First-principles data

Experiment gives Pd3Fe (Pm-3m) a net moment of 1.1 μB/atom (reduced to 0 K, by magnetic induction measurements). When L12 Pd₃Fe is calculated with revPBE+D3, the net magnetic moment is 1.07 μB per atom.
When amorphous Ge14Se86 is calculated with r2SCAN with HSE06's shift (remark: a learned potential made the glass), the refractive index at 1550 nm is 2.527.
When AuSbTe (P2₁/c, #14) is calculated with r2SCAN+rVV10, the shear modulus is 11.6 GPa, the Young's modulus is 31.1 GPa, the Poisson ratio is 0.34, the density is 8.45 g/cm³, the hydrostatic bulk modulus is 26.1 GPa and the universal anisotropy index is 8.5.
When PdTi₆Ge₂ (P6̄2m, #189) is calculated with DFT-r2SCAN, the nearest neighbours (Ti–Pd) is 2.54 Å and the nearest neighbours (Ti–Ge) is 2.66 Å.